Calculated properties

* dimorphite (As4S3) (space group Pnma), at 2 GPa: CHGNet 0.3.0+D3(BJ) (machine-learned potential) (remark: doubtful: it relaxed to a cell whose proportions differ from the given one's by over 8%) volume 20.0 Å³/atom; vs experiment: As4S3 (Pnma) at ambient pressure: volume 26.08 Å³/atom (diffraction)